Calculated properties

We ran PET-OMAD-S (machine-learned potential) on In3AlAs4 (P-4m2) and found that its frequency of the lowest Γ-point optical mode (negative values denote imaginary frequencies) is 44.71 cm-1, its linear CTE α<sub>avg</sub> (300 K) is 6.395 ppm/°C, its Grüneisen constant γ at room temperature is 0.731, its heat capacity at room temperature under constant pressure is 188.40 J/(mol K) and its entropy at 298.15 K is 294.16 J/(mol K).
We ran GGA-PBEsol on Ga2AlP3 (I-4m2) and found that its frequency of the lowest Γ-point optical mode (negative values denote imaginary frequencies) is 95.60 cm-1, its linear CTE α<sub>avg</sub> (300 K) is 4.231 ppm/°C, its Grüneisen constant γ at room temperature is 0.617, its heat capacity at room temperature under constant pressure is 128.82 J/(mol K) and its entropy at 298.15 K is 147.66 J/(mol K).
We ran GGA-PBEsol on K<sub>2</sub>AuP (Cmcm) and found that its frequency of the lowest Γ-point optical mode (negative values denote imaginary frequencies) is 47.55 cm-1, its linear CTE α<sub>avg</sub> (300 K) is 33.86 ppm/°C, its Grüneisen constant γ at room temperature is 1.563, its heat capacity at room temperature under constant pressure is 100.24 J/(mol K) and its entropy at 298.15 K is 170.84 J/(mol K).
When YAu2 (I4/mmm) is calculated with GGA-PBEsol, the frequency of the lowest Γ-point optical mode (negative values denote imaginary frequencies) is 79.67 cm-1, the linear CTE α<sub>avg</sub> (300 K) is 13.25 ppm/°C, the linear thermal expansivity normal to the c-axis at room temperature is 14.88 ppm/°C, the α<sub>c</sub> at room temperature is 9.990 ppm/°C, the Grüneisen constant γ at room temperature is 2.233 and the heat capacity at room temperature under constant pressure is 75.72 J/(mol K).
We ran GGA-PBEsol on ordered Cd<sub>0.5</sub>Zn<sub>0.5</sub>S (P-4m2) and found that its frequency of the lowest Γ-point optical mode (negative values denote imaginary frequencies) is 66.61 cm-1, its linear CTE α<sub>avg</sub> (300 K) is 5.477 ppm/°C, its Grüneisen constant γ at room temperature is 0.654, its heat capacity at room temperature under constant pressure is 45.86 J/(mol K) and its entropy at 298.15 K is 65.94 J/(mol K).
Experimentally, Sc (hcp (α), P63/mmc) at ambient pressure has a linear thermal expansion coefficient of 10.26 10⁻⁶/K (298 K, average over directions) and a Grüneisen parameter of 1.16 (298 K). Experimentally, Sc (hexagonal, P63/mmc) at ambient pressure has a heat capacity of 25 J/(mol K) (298 K) and a standard entropy of 34.64 J/(mol K) (298.15 K). We ran PET-OMAD-S (machine-learned potential) on hcp scandium (Sc) (at 6 GPa) and found that its frequency of the lowest Γ-point optical mode (negative values denote imaginary frequencies) is 140.6 cm-1, its linear CTE α<sub>avg</sub> (300 K) is 9.421 ppm/°C, its Grüneisen constant γ at room temperature is 1.010, its heat capacity at room temperature under constant pressure is 23.74 J/(mol K) and its entropy at 298.15 K is 32.04 J/(mol K).
Experiment gives MgF2 (P42/mnm) at ambient pressure a linear thermal expansion coefficient of 8.9 10⁻⁶/K (in the basal plane), a linear thermal expansion coefficient of 13.4 10⁻⁶/K (single crystal, along c, 300 K), a Grüneisen parameter of 1.22 and a heat capacity of 61.59 J/(mol K) (298.15 K, evaluated compilation). Experiment gives MgF2 (rutile, P42/mnm) at ambient pressure a linear thermal expansion coefficient of 11 10⁻⁶/K. We ran GGA-PBEsol on rutile magnesium fluoride (MgF2) (at 3 GPa) and found that its frequency of the lowest Γ-point optical mode (negative values denote imaginary frequencies) is 68.33 cm-1, its linear CTE α<sub>avg</sub> (300 K) is 7.844 ppm/°C, its linear thermal expansivity normal to the c-axis at room temperature is 5.652 ppm/°C, its α<sub>c</sub> at room temperature is 12.23 ppm/°C, its Grüneisen constant γ at room temperature is 0.863 and its heat capacity at room temperature under constant pressure is 60.15 J/(mol K).
We ran GGA-PBEsol on cubic Sc<sub>3</sub>In and found that its frequency of the lowest Γ-point optical mode (negative values denote imaginary frequencies) is 143.9 cm-1, its linear CTE α<sub>avg</sub> (300 K) is 12.10 ppm/°C, its Grüneisen constant γ at room temperature is 1.292, its heat capacity at room temperature under constant pressure is 101.12 J/(mol K) and its entropy at 298.15 K is 145.40 J/(mol K).
When barium copper sulfur fluoride (BaCuSF) (P4/nmm) is calculated with GGA-PBEsol, the frequency of the lowest Γ-point optical mode (negative values denote imaginary frequencies) is 54.51 cm-1, the linear CTE α<sub>avg</sub> (300 K) is 21.51 ppm/°C, the Grüneisen constant γ at room temperature is 2.077, the heat capacity at room temperature under constant pressure is 97.52 J/(mol K) and the entropy at 298.15 K is 140.76 J/(mol K).
We ran GGA-PBEsol on ScCu<sub>2</sub>Al (Fm-3m) and found that its frequency of the lowest Γ-point optical mode (negative values denote imaginary frequencies) is 116.9 cm-1, its linear CTE α<sub>avg</sub> (300 K) is 13.79 ppm/°C, its Grüneisen constant γ at room temperature is 1.814, its heat capacity at room temperature under constant pressure is 95.72 J/(mol K) and its entropy at 298.15 K is 126.88 J/(mol K).
In the lab, KHF2 (I4/mcm) shows a heat capacity of 76.82 J/(mol K) (tetragonal, 298 K). We ran GGA-PBEsol on tetragonal potassium bifluoride (KHF2) and found that its frequency of the lowest Γ-point optical mode (negative values denote imaginary frequencies) is 103.0 cm-1, its linear CTE α<sub>avg</sub> (300 K) is 47.63 ppm/°C, its linear thermal expansivity normal to the c-axis at room temperature is 41.90 ppm/°C, its α<sub>c</sub> at room temperature is 59.08 ppm/°C, its Grüneisen constant γ at room temperature is 1.892 and its heat capacity at room temperature under constant pressure is 75.68 J/(mol K).
In experiments on NbAs (Weyl semimetal phase, I41md) at ambient pressure, the heat capacity is 46.08 J/(mol K) (single crystal, 300 K, thermal relaxation calorimetry). We ran PET-OMAD-S (machine-learned potential) on niobium arsenide (NbAs) (I4<sub>1</sub>md) (at 2.5 GPa) and found that its frequency of the lowest Γ-point optical mode (negative values denote imaginary frequencies) is 142.3 cm-1, its linear CTE α<sub>avg</sub> (300 K) is 7.474 ppm/°C, its Grüneisen constant γ at room temperature is 1.632, its heat capacity at room temperature under constant pressure is 46.38 J/(mol K) and its entropy at 298.15 K is 56.12 J/(mol K).
As measured, Ge (Fd-3m) has a Grüneisen parameter of 0.72 (at normal volume (V/V0 = 1)). As measured, Ge (cubic, Fd-3m) has a linear thermal expansion coefficient of 5.7 10⁻⁶/K. As measured, Ge (diamond, Fd-3m) has a linear thermal expansion coefficient of 5.8 10⁻⁶/K, a linear thermal expansion coefficient of 5.6 10⁻⁶/K (297 K) and a heat capacity of 22.5 J/(mol K) (273 to 373 K). When lonsdaleite germanium (Ge) is calculated with PET-OMAD-S (machine-learned potential), the frequency of the lowest Γ-point optical mode (negative values denote imaginary frequencies) is 59.31 cm-1, the linear CTE α<sub>avg</sub> (300 K) is 12.85 ppm/°C, the linear thermal expansivity normal to the c-axis at room temperature is 16.43 ppm/°C, the α<sub>c</sub> at room temperature is 5.710 ppm/°C, the Grüneisen constant γ at room temperature is 1.377 and the heat capacity at room temperature under constant pressure is 23.57 J/(mol K).
We ran GGA-PBEsol on LiGaSi (F-43m) and found that its frequency of the lowest Γ-point optical mode (negative values denote imaginary frequencies) is 277.8 cm-1, its linear CTE α<sub>avg</sub> (300 K) is 13.93 ppm/°C, its Grüneisen constant γ at room temperature is 1.220, its heat capacity at room temperature under constant pressure is 66.18 J/(mol K) and its entropy at 298.15 K is 74.01 J/(mol K).
When Rb2S (Fm-3m) is measured, the standard entropy is 32 cal/(mol K) (298 K). When antifluorite rubidium sulfide (Rb2S) (Fm-3m) is calculated with GGA-PBEsol, the frequency of the lowest Γ-point optical mode (negative values denote imaginary frequencies) is 82.23 cm-1, the linear CTE α<sub>avg</sub> (300 K) is 28.16 ppm/°C, the Grüneisen constant γ at room temperature is 1.391, the heat capacity at room temperature under constant pressure is 75.81 J/(mol K) and the entropy at 298.15 K is 141.51 J/(mol K).
We ran GGA-PBEsol on InBP<sub>2</sub> (R3m) and found that its frequency of the lowest Γ-point optical mode (negative values denote imaginary frequencies) is 81.13 cm-1, its linear CTE α<sub>avg</sub> (300 K) is 5.025 ppm/°C, its linear thermal expansivity normal to the c-axis at room temperature is 5.017 ppm/°C, its α<sub>c</sub> at room temperature is 5.042 ppm/°C, its Grüneisen constant γ at room temperature is 0.643 and its heat capacity at room temperature under constant pressure is 82.20 J/(mol K).
We ran GGA-PBEsol on Pb<sub>2</sub>MgS<sub>3</sub> (P-3m1) and found that its frequency of the lowest Γ-point optical mode (negative values denote imaginary frequencies) is 49.58 cm-1, its linear CTE α<sub>avg</sub> (300 K) is 17.56 ppm/°C, its linear thermal expansivity normal to the c-axis at room temperature is 15.08 ppm/°C, its α<sub>c</sub> at room temperature is 22.51 ppm/°C, its Grüneisen constant γ at room temperature is 1.990 and its heat capacity at room temperature under constant pressure is 147.30 J/(mol K).
We ran GGA-PBEsol on GaBNP (P3m1) and found that its frequency of the lowest Γ-point optical mode (negative values denote imaginary frequencies) is 155.8 cm-1, its linear CTE α<sub>avg</sub> (300 K) is 3.736 ppm/°C, its linear thermal expansivity normal to the c-axis at room temperature is 4.120 ppm/°C, its α<sub>c</sub> at room temperature is 2.968 ppm/°C, its Grüneisen constant γ at room temperature is 0.797 and its heat capacity at room temperature under constant pressure is 66.20 J/(mol K).
We ran PET-OMAD-S (machine-learned potential) on ordered CdS<sub>0.5</sub>Te<sub>0.5</sub> (R3m) and found that its frequency of the lowest Γ-point optical mode (negative values denote imaginary frequencies) is 28.50 cm-1, its linear CTE α<sub>avg</sub> (300 K) is 7.312 ppm/°C, its Grüneisen constant γ at room temperature is 0.766, its heat capacity at room temperature under constant pressure is 48.00 J/(mol K) and its entropy at 298.15 K is 84.88 J/(mol K).
We ran GGA-PBEsol on Li<sub>2</sub>CuSn (F-43m) and found that its frequency of the lowest Γ-point optical mode (negative values denote imaginary frequencies) is 143.0 cm-1, its linear CTE α<sub>avg</sub> (300 K) is 21.75 ppm/°C, its Grüneisen constant γ at room temperature is 1.550, its heat capacity at room temperature under constant pressure is 92.16 J/(mol K) and its entropy at 298.15 K is 116.72 J/(mol K).
We ran PET-OMAD-S (machine-learned potential) on LaRh2Si2 (I4/mmm) and found that its frequency of the lowest Γ-point optical mode (negative values denote imaginary frequencies) is 118.0 cm-1, its linear CTE α<sub>avg</sub> (300 K) is 5.081 ppm/°C, its Grüneisen constant γ at room temperature is 0.897, its heat capacity at room temperature under constant pressure is 113.60 J/(mol K) and its entropy at 298.15 K is 145.55 J/(mol K).
When Ga<sub>4</sub>NAs<sub>3</sub> (P-43m) is calculated with PET-OMAD-S (machine-learned potential), the frequency of the lowest Γ-point optical mode (negative values denote imaginary frequencies) is 85.87 cm-1, the linear CTE α<sub>avg</sub> (300 K) is 5.250 ppm/°C, the Grüneisen constant γ at room temperature is 0.670, the heat capacity at room temperature under constant pressure is 180.48 J/(mol K) and the entropy at 298.15 K is 240.40 J/(mol K).
When YTlSe2 (R-3m) is calculated with GGA-PBEsol, the frequency of the lowest Γ-point optical mode (negative values denote imaginary frequencies) is 46.67 cm-1, the linear CTE α<sub>avg</sub> (300 K) is 17.46 ppm/°C, the linear thermal expansivity normal to the c-axis at room temperature is 13.65 ppm/°C, the α<sub>c</sub> at room temperature is 25.08 ppm/°C, the Grüneisen constant γ at room temperature is 1.618 and the heat capacity at room temperature under constant pressure is 99.56 J/(mol K).
When ZnS (phase not stated) at ambient pressure is measured, the Grüneisen parameter is 0.63 (298 K). When ZnS (sphalerite, F-43m) at ambient pressure is measured, the heat capacity is 46.2 J/(mol K) (273 to 373 K, mean over 0-100 C). When ZnS (wurtzite 2H, P63mc) at ambient pressure is measured, the linear thermal expansion coefficient is 6.2 10⁻⁶/K (298 K, average coefficient). We ran PET-OMAD-S (machine-learned potential) on hexagonal zinc sulfide (ZnS) (at 10 GPa) and found that its frequency of the lowest Γ-point optical mode (negative values denote imaginary frequencies) is 55.29 cm-1, its linear CTE α<sub>avg</sub> (300 K) is 1.794 ppm/°C, its linear thermal expansivity normal to the c-axis at room temperature is -1.750 ppm/°C, its α<sub>c</sub> at room temperature is 8.883 ppm/°C, its Grüneisen constant γ at room temperature is 0.311 and its heat capacity at room temperature under constant pressure is 43.50 J/(mol K).